Q: What does r²SCAN give for SrB$_2$Se$_4$ in Cccm?
A: The lowest optical-branch frequency at the BZ center (negative for an imaginary mode) is 48.28 cm^-1, the average lattice thermal conductivity at room temperature is 4.676 W/(m K) and the κ$_l$,avg (300 K, no isotope scattering) is 4.948 W/(m K).

Task: estimate the r2SCAN+rVV10 result for BeGeSb$_2$ in I$\bar{4}$2d.
Answer: bulk/shear modulus ratio 1.44, longitudinal elastic wave velocity (v$_l$) 4.63 km/s, transverse speed of sound 2.78 km/s, average sound velocity 3.08 km/s, Debye temperature (Θ$_D$) 313 K and κ$_L$,min 0.66 W/(m K)

Q: What does HSE06 give for a Si-on-N antisite adjacent to a B atom occupying a Si lattice site in beta-Si$_3$N$_4$ (remark: B_Si–Si_N(-2) can rearrange into a lower defect; B_Si–Si_N can rearrange into a lower defect)?
A: The complex binding energy for Fermi energy at the conduction band edge (positive means attraction) is 0.21 eV.

Q: What does r²SCAN give for DyGa3 in R-3m?
A: The enthalpy of formation is -0.58 eV/atom.

Q: What does r²SCAN give for the Mössbauer signal from 193Ir nuclei in Ir$_3$Sc$_2$Ge in R$\bar{3}$m?
A: The Ir Mössbauer isomer shift with respect to iridium metal is 0.44 mm/s.

Q: What does r²SCAN give for Rh2PdSn4 in R-3m?
A: The principal EFG component V$_{zz}$ at the Rh site is -6.67 ×10²¹ V/m², the η$_Q$(Rh) is 0.00, the principal EFG component V$_{zz}$ at the Pd site is -11.0 ×10²¹ V/m², the η$_Q$(Pd) is 0.00, the absolute value of the nuclear quadrupole coupling constant of palladium is 176 MHz and the highest Pd NQR frequency is 52.7 MHz.

Q: What does a dielectric-dependent hybrid + SOC give for the SrSn$_x$Ti$_{1-x}$O$_3$ (x = 0.75)–PbZrO$_3$ heterointerface, pseudomorphic on Sr$_{0.5}$Ca$_{0.5}$Hf$_{0.25}$Sn$_{0.75}$O$_3$(001)?
A: The valence band step from PbZrO$_3$ to SrSn$_{0.75}$Ti$_{0.25}$O$_3$ is -1.238 eV, the computed band gap E$_g$ of SrSn$_{0.75}$Ti$_{0.25}$O$_3$ is 5.166 eV and the computed band gap E$_g$ of PbZrO$_3$ is 3.286 eV.

Task: estimate the r²SCAN result for CaB$_2$C$_2$ in I4/mcm.
Answer: max. polar LO freq. 1272 cm^-1

Q: What does HISS give for Ni$_2$VSi$_3$ in P$\bar{4}$m2?
A: The volume is 12.9 Å³/atom.

Task: estimate the r2SCAN+rVV10 result for AlN(10$\bar{1}$0)/Cu$_2$ZnSiS$_4$(110).
Answer: ideal work of separation 0.954 J/m², shortest nearest-neighbour distance across the interface 1.98 Å and dipole potential step across the interface -0.740 eV

Q: What does r²SCAN give for ZrInB in P-3m1?
A: The density is 7.13 g/cm3, the E$_{compound}$ − E$_{competing}$ phases is 114 meV/atom, the cohesive energy is 5.37 eV/atom and the density of states at the Fermi energy is 0.63 per eV per atom.

Task: estimate the r2SCAN+rVV10 result for C$_{12}$H$_{12}$Br$_2$CdN$_2$O$_2$ in P$\bar{1}$.
Answer: shortest H–C bond length 1.08 Å, shortest N–C bond length 1.29 Å, shortest C–O bond length 1.35 Å, closest C–C contact distance 1.38 Å, shortest N–Cd bond length 2.49 Å and shortest Cd–Br bond length 2.72 Å

Task: estimate the r2SCAN+rVV10 result for AlAgP$_2$S$_6$ in P$\bar{3}$1c.
Answer: bulk modulus K 35 GPa

Q: What does r2SCAN+rVV10 give for amorphous Ga$_2$O$_3$–ZnO–Al$_2$O$_3$–In$_2$O$_3$ (37 mol% Ga$_2$O$_3$, 42.5 mol% ZnO, 11 mol% Al$_2$O$_3$, 9.4 mol% In$_2$O$_3$) (remark: a learned potential made the glass)?
A: The density is 5.141 g/cm3, the E is 108.317 GPa, the mean cationic coordination number ⟨CN⟩ is 4.575, the mean bond length is 1.938 Å and the formation energy E$_f$ is -2.053 eV/atom.

Q: What does r2SCAN+U give for AlFeCu$_2$O$_4$ in P2/c?
A: The maximum local magnetic moment is 3.99 μB, the net magnetization is 0.00 T and the energy of the lowest non-ferromagnetic order relative to the ferromagnetic state is -9 meV per magnetic atom.

Task: estimate the GGA-PBEsol result for PtGe$_2$ in Fm$\bar{3}$m.
Answer: volume 18.0 Å³/atom
As measured, PtGe2 (Pnnm) has a volume of 17.39 Å³/atom (diffraction).

Q: What does MACE-MPA-0+D3(BJ) (machine-learned potential) give for Ca$_5$Sr$_3$As$_4$ in C2 (+2.25% shear strain between [010] and [001])?
A: The lowest optical-branch frequency at the BZ center (negative for an imaginary mode) is 45.25 cm^-1.

Q: What does r²SCAN give for the (101) Co$_4$Y$_3$B$_4$N$_3$ surface in I4/mmm (terminated by Y over Co, B, N and Y)?
A: The work function Φ is 3.41 eV.

Q: What does r2SCAN+U give for Mg4NiO5 in C2/m?
A: The enthalpy of formation is -2.69 eV/atom.

Task: estimate the r2SCAN+rVV10 result for Tl2PbBe2F8 in R-3m.
Answer: 1L electron affinity 1.26 eV, overall nucleus-to-nucleus thickness of the 2D sheet 5.50 Å, layer strain upon isolation from the bulk -0.7 %, stacking period per layer in the parent crystal 7.26 Å and shortest interatomic distance between layers 3.09 Å

Q: What does derived from DFT (r2SCAN) give for YBO$_3$ in Cmcm?
A: The energy gap E$_g$ of the r²SCAN calculation used as input to G₀W₀ is 5.88 eV.

Q: What does r2SCAN+rVV10 with HSE06 band edges give for a La atom occupying a Hg lattice site in BeHg$_2$Te$_3$ in Cmc2$_1$ (remark: further charges may be stable)?
A: The trap level E$_t$ − E$_v$ (1-/1+) is 1.05 eV and the trap depth E$_c$ − E$_t$ (1-/1+) is 0.17 eV.

Task: estimate the WC result for MgGa2 in I4/mmm (remark: doubtful).
Answer: mean magnitude of the group velocity on the Fermi surface 11.00 10⁵ m/s

Q: What does r2SCAN+rVV10 give for C$_{24}$H$_{42}$As$_2$Br$_2$Pd in P$\bar{1}$?
A: The C$_{44}$ is 4.7 GPa, the C$_{55}$ is 5.6 GPa, the C$_{66}$ is 6.4 GPa, the C$_{14}$ is 0.6 GPa, the C$_{15}$ is -1.2 GPa and the C$_{16}$ is 1.3 GPa.